Simulation summary

r2SCAN predicts that Nb3Tc4Al2 (I4/mmm) has an incompressibility of 224 GPa.
r2SCAN gives Hf3Zn2Al4 (C2/m, #12) an incompressibility of 123 GPa.
r2SCAN gives TiCrMnC (P4/mmm, #123) an incompressibility of 132 GPa.
r2SCAN+U predicts that CuMn2CrO6 (P1, #1) has an incompressibility of 193 GPa.
r2SCAN gives FePd9Al2 (P4/mmm) an incompressibility of 183 GPa.
MACE-MPA-0 (machine-learned potential) gives HfTi3Ni2Si4 (Amm2, #38) an incompressibility of 162 GPa.
r2SCAN predicts that AgPd3S4 (P42/m) has an incompressibility of 101 GPa.
r2SCAN+rVV10 predicts that Ba2MgSnS5 (Cmc21) has an incompressibility of 42 GPa.
r2SCAN gives MnRh2Se4 (Fd-3m) an incompressibility of 87 GPa.
PET-OMAD-S (machine-learned potential) predicts that TiAg (P4/mmm, #123) has an incompressibility of 120 GPa.
r2SCAN+U gives NiV3(PO4)6 (P1, #1) an incompressibility of 63 GPa.
r2SCAN predicts that TiNi3Zn2 (P4/mmm, #123) has an incompressibility of 169 GPa.
r2SCAN predicts that SrCa4Zn (P4/mmm, #123) has an incompressibility of 20 GPa.
r2SCAN+rVV10 gives Rb2TlAs (P2_1/m, #11) an incompressibility of 17 GPa.
PBE0 predicts that hexavanadium tridecaoxide (V6O13) (C2/m, #12) has an incompressibility of 174 GPa.
r2SCAN+rVV10 gives BaAu2SnS4 (I222, #23) an incompressibility of 35 GPa.
r2SCAN gives KSbO3 (R-3) an incompressibility of 77 GPa.
PBEsol, Reuss's bound at 300 K, on the crystal relaxed again in that predicts that chalcopyrite cadmium germanium diarsenide has an incompressibility of 59 GPa. When CdGeAs2 (I-42d) is measured, the bulk modulus is 69.7 GPa.
r2SCAN gives NbMn4P2 (P4_2/mnm, #136) an incompressibility of 153 GPa.
r2SCAN gives Dy3Ni6Si2 (Im-3m, #229) an incompressibility of 130 GPa.
r2SCAN gives Hf2OsAl3 (P6_3/mmc, #194) an incompressibility of 166 GPa.
r2SCAN gives TiFePd6 (P4/mmm, #123) an incompressibility of 191 GPa.
r2SCAN gives Ta2Pd3Se8 (Pbam) an incompressibility of 25 GPa.
rVV10 predicts that Zr2TiSe3Te3 (Cm, #8) has an incompressibility of 31 GPa.
r2SCAN predicts that V3AuN (Pm-3m, #221) has an incompressibility of 191 GPa.
PBEsol predicts that CsK3Au2P2 (Pm, #6) has an incompressibility of 23 GPa.
MACE-MPA-0 (machine-learned potential) predicts that La3Te2S2 (C2/m, #12) has an incompressibility of 37 GPa.
r2SCAN+rVV10 predicts that ytterbium dibromide (YbBr2) (Pnnm, #58) has an incompressibility of 27 GPa.
r2SCAN predicts that V3AsN (Cmcm, #63) has an incompressibility of 159 GPa.
r2SCAN predicts that orthorhombic LaGaO3 (Pnma) has an incompressibility of 180 GPa. As measured, it has a bulk modulus of 172 GPa (isothermal equation of state from diffraction to 2.2 GPa).
r2SCAN gives Zr4GaAl (P4/mcc, #124) an incompressibility of 108 GPa.
MACE-MPA-0 (machine-learned potential) predicts that MgTlO6Br (P312, #149) has an incompressibility of 109 GPa.